Calculated properties

## BaYBSe4 (P21/m, monoclinic)
hybrid DFT (HSE06) results
calculated VBM–CBM gap: 2.12 eV

## Mg2Hf3ZrIn2 (Fmmm, orthorhombic)
hybrid DFT (HSE06) results
calculated VBM–CBM gap: 0.00 eV

## Cs2AgPuBr6 (C2/m, monoclinic)
r2SCAN+U results
calculated VBM–CBM gap: 1.97 eV

## KSbSTe (P21/m, monoclinic)
DFT (LDA) results
calculated VBM–CBM gap: 0.69 eV

## Na21Sr2O(CN2)11(NH2) (P1)
r2SCAN+rVV10 results
calculated VBM–CBM gap: 3.42 eV

## La15BiGa16O48 (R32, rhombohedral)
hybrid DFT (HSE06) results
calculated VBM–CBM gap: 5.13 eV

## TaNbV4 (F-43m, cubic), on the lattice of ZrNbV4
HSE12s results
calculated VBM–CBM gap: 0.00 eV

## Sr3SiCl2 (Immm, orthorhombic)
hybrid DFT (HSE06) results
calculated VBM–CBM gap: 0.41 eV

## Sr2Ru2CP2 (C2/m, monoclinic)
revTPSS results
calculated VBM–CBM gap: 0.00 eV

## KAuSe (Cmcm, orthorhombic)
hybrid DFT (HSE06) results
calculated VBM–CBM gap: 2.76 eV

## EuO (Fm-3m)
HSE06+D3 results
calculated VBM–CBM gap: 0.00 eV
lab value: band gap 1.12 eV

## Fe8SiO12 (P21/m, monoclinic)
hybrid DFT (HSE06) results
calculated VBM–CBM gap: 1.46 eV